We ran r2SCAN+rVV10 on Sr₂InPbP (No. 11) and found that its plasma frequency is 0.51 eV, its rms Fermi velocity is 3.09 ×10⁵ m/s, its resistivity times mean free path is 713 ×10⁻¹⁶ Ω m², its lowest plasma frequency is 0.26 eV, its highest plasma frequency is 0.79 eV and its resistivity times mean free path along best axis is 363 ×10⁻¹⁶ Ω m². When MnNb(PO₄)₂ (No. 11) is calculated with r2SCAN+U, the energy above hull is 86 meV/atom and the density is 3.77 g/cm³. When C₇H₁₀FN₃O₃S (No. 2) is calculated with r2SCAN+rVV10, the field gradient Vzz (S) is -1.32 ×10²¹ V/m², the field gradient's asymmetry (S) is 0.36, the quadrupole coupling size (S) is 2.22 MHz, the highest NQR line (S) is 1.13 MHz, the field gradient Vzz (F) is 27.5 ×10²¹ V/m² and the field gradient's asymmetry (F) is 0.18. We ran HSE on KNa₂RhF₈ (No. 10) and found that its calculated band gap is 0.00 eV. We ran r²SCAN on GaTaO₂ (No. 63) and found that its density is 7.85 g/cm³, its energy above competing phases is 45 meV/atom, its cohesive energy is 6.28 eV/atom and its states at Fermi level is 0.08 per eV per atom. We ran GGA-PBEsol on zinc aluminum selenide (No. 82) and found that its lowest optical phonon at the zone centre (negative if imaginary) is 79.69 cm⁻¹, its mean lattice thermal conductivity at 300 K is 7.444 W/(m K), its lattice thermal conductivity across the c axis at 300 K is 7.080 W/(m K), its lattice thermal conductivity along the c axis at 300 K is 8.174 W/(m K) and its mean lattice thermal conductivity at 300 K with a single isotope of each element is 7.695 W/(m K). We ran r2SCAN+rVV10 on CsCuPaTe₃ (No. 63) and found that its energy of formation is -1.00 eV per atom. When lithium dihydrogen arsenate (No. 33) is calculated with r²SCAN, the electrons per atom (filled shells, O 2p) is 5.0 and the band centre from the valence band top (filled shells, O 2p) is -2.15 eV. When a neutral Ru vacancy in RuIr2Co (I-4m2) (32-atom cell, from the pure elements) is calculated with MACE-MPA-0 (machine-learned potential), the defect formation energy is 1.95 eV. We ran HSEsol on Tl₃NbSe₄ (No. 217) and found that its energy of formation is -0.62 eV per atom. We ran r²SCAN on V4MnFe (C2/m) and found that its elastic constant (C46) is -4.4 GPa. When CaBe₂As₂ (No. 164) is calculated with r²SCAN, the volume is 17.6 Å³ per atom. We ran r2SCAN+D3(BJ) on 2H-SnS2 (P-3m1) (-3% biaxial strain in the (0001) plane) and found that its lowest optical phonon at the zone centre (negative if imaginary) is 212.3 cm⁻¹, its mean lattice thermal conductivity at 300 K is 16.06 W/(m K), its lattice thermal conductivity across the c axis at 300 K is 22.99 W/(m K), its lattice thermal conductivity along the c axis at 300 K is 2.208 W/(m K) and its mean lattice thermal conductivity at 300 K with a single isotope of each element is 16.65 W/(m K). In the lab, SnS2 (P-3m1) shows a thermal conductivity of 3.45 W/(m K) (nanostructure, 16 nm, in the basal plane, 295 K, microfabricated thermoelectric measurement platform). When Y3InGa (Fmm2) is calculated with r²SCAN, the electrons per atom (filled shells, Ga 4s) is 1.2, the band centre from the Fermi level (filled shells, Ga 4s) is -5.99 eV, the electrons per atom (filled shells, Ga 4p) is 2.6 and the band centre from the Fermi level (filled shells, Ga 4p) is -1.38 eV. When ScRh4ZnGa2 (P4/mmm) is calculated with r²SCAN, the mean interband ε2 from 800 to 2500 nm is 24. We ran WC on the (1 0 1) surface plane of BaLa₂O₂ (No. 139) (8.1 Å film) and found that its density of states within about 0.2 eV of the Fermi level is 0.995 states/eV per atom. When GaCrTeO₆ (No. 102) is calculated with r2SCAN+U, the hole mass (in the ab plane) is 12 m_e and the hole mass (along c) is 14 m_e. When amorphous Co₇₃B₂₂Sc₅ is calculated with r²SCAN (remark: a learned potential made the glass), the harmonic heat capacity (100 K) is 0.230 J/(g K), the harmonic heat capacity (150 K) is 0.327 J/(g K), the harmonic heat capacity (200 K) is 0.386 J/(g K), the harmonic heat capacity (250 K) is 0.423 J/(g K), the harmonic heat capacity (300 K) is 0.448 J/(g K) and the harmonic heat capacity (400 K) is 0.477 J/(g K). We ran r²SCAN on a self-trapped hole (STH) in SrMg₃TiN₄ (No. 88) and found that its trapping energy is 0.10 eV, its level above valence band is 0.69 eV and its distortion energy is 0.59 eV. We ran r²SCAN on Sc₂HfPt₃ (No. 71) and found that its states at the Fermi level is 0.51 per eV per atom. We ran r²SCAN on Ti₅Nb₅Sb₆ (No. 38) and found that its states at Fermi level with spin-orbit coupling is 0.57 per eV per atom. When the (1 0 0) surface plane of YPd₂Ge₂ (No. 139) (4.2 Å film) is calculated with r²SCAN (remark: doubtful), the density of states within about 0.2 eV of the Fermi level is 0.609 states/eV per atom. We ran r²SCAN on ScZnAl₂ (No. 40) and found that its quadrupole coupling size (Zn) is 5.98 MHz and its highest NQR line (Zn) is 1.68 MHz. When amorphous Si₀.₇₆Al₀.₂₄O₁.₄₁N₀.₃₁ is calculated with r2SCAN+rVV10 (remark: a learned potential made the glass), the Cahill-Pohl minimum thermal conductivity at 300 K is 1.2 W/(m K), the Cahill-Pohl minimum thermal conductivity at high temperature is 1.5 W/(m K), the longitudinal speed of sound is 7.09 km/s and the transverse speed of sound is 4.08 km/s.